Poisson's ratio: theory against experiment

γ-Y2Si2O7: calculated: DFT-r2SCAN 0.3; r²SCAN+rVV10 0.304; MACE-MPA-0 (machine-learned potential) 0.294; DFT-PBE 0.295 | lab: 0.27 (γ, ceramic)
rock-salt KCl (Fm-3m): calculated: DFT-HSE06 0.263; PBE0 0.261; DFT (LDA) 0.292; DFT-r2SCAN 0.269; DFT-PBEsol 0.273 | lab: 0.27 (sylvite); 0.278 (rock salt, 295 K, Hill average from single-crystal elastic constants, ultrasonic pulse); 0.274 (300 K, isotropic average from elastic constants)
orthorhombic ZnSb: calculated: DFT (LDA) 0.263; DFT-r2SCAN 0.24; DFT-PBE 0.251; DFT-PBEsol 0.264; PBE0 0.237 | lab: 0.253 (single crystal, 300 K, Hill average of ultrasonic elastic constants)
α-Fe2O3: calculated: DFT-PBE 0.323; DFT-r2SCAN 0.315; DFT-PBEsol 0.311; HSEsol 0.315; DFT-HSE06 0.313 | lab: 0.311 (298 K); 0.308 (hematite, polycrystal, 298 K, ultrasonic interferometry)
hcp Zn (P63/mmc): calculated: DFT-r2SCAN 0.266; DFT (LDA) 0.293; DFT-PBEsol 0.274; DFT-PBE 0.26; DFT-HSE06 0.217 | lab: 0.249 (A3); 0.25 (hcp)
hexagonal close-packed Ru: calculated: PET-OMAD-S (machine-learned potential) 0.254; DFT-PBE 0.242; DFT-PBEsol 0.244; DFT (LDA) 0.247; DFT-r2SCAN 0.247 | lab: 0.251 (hcp); 0.25 (hcp, 298 K, annealed); 0.245 (single crystal, Hill average of measured single-crystal constants)
Li2Si2O5 (Ccc2): calculated: DFT-r2SCAN 0.24 | lab: 0.19 (polycrystal)
Cu3Ti-type Cu3Sn: calculated: DFT-r2SCAN 0.34; MACE-MPA-0 (machine-learned potential) 0.352 | lab: 0.33 (orthorhombic Cu3Ti type); 0.32 (ultrasonic pulse-echo)
Ti2CS (P63/mmc): calculated: r²SCANh 0.205; DFT-PBE 0.203; DFT (LDA) 0.206; DFT-PBEsol 0.203; revPBE 0.2 | lab: 0.16 (ultrasonic pulse-echo sound velocities)
RbCaF3 (Pm-3m): calculated: DFT-HSE06 0.266; DFT-r2SCAN 0.271; DFT-PBE 0.266; DFT (LDA) 0.288; PBE0 0.266 | lab: 0.27 (cubic perovskite, 298 K, Hill average of measured single-crystal elastic constants, ultrasonic pulse)
tetragonal CaWO4: calculated: PBE+D3 0.305; DFT-PBE 0.305; MACE-MPA-0 (machine-learned potential) 0.412; DFT-r2SCAN 0.305; DFT-HSE06 0.3 | lab: 0.29
CsCl-type TlBr (Pm-3m): calculated: PBE0 0.324; DFT-PBEsol 0.321; DFT-HSE06 0.326; DFT (LDA) 0.327; DFT-r2SCAN 0.317 | lab: 0.33
Fe3Al2Si3O12 (Ia-3d): calculated: DFT-HSE06 0.28; DFT-PBEsol 0.315; r²SCAN+U 0.272; DFT (LDA) 0.307; PBE0 0.281 | lab: 0.27 (almandine)
YCu (Pm-3m): calculated: DFT-PBE 0.284; DFT-PBEsol 0.29; PET-OMat-S (machine-learned potential) 0.292; rVV10 0.296; DFT-r2SCAN 0.29 | lab: 0.3 (from measured elastic constants)
Ca3Ga2Ge3O12 (Ia-3d): calculated: DFT-r2SCAN 0.27 | lab: 0.31 (garnet, single crystal, average from measured elastic constants, Brillouin scattering)
tetragonal LiYF4: calculated: DFT-PBEsol 0.329; DFT (LDA) 0.344; r²SCAN+D4 0.331; DFT-HSE06 0.316; vdW-DF2 0.313 | lab: 0.33 (laser rod material); 0.32; 0.31 (Voigt average of ultrasonic elastic constants)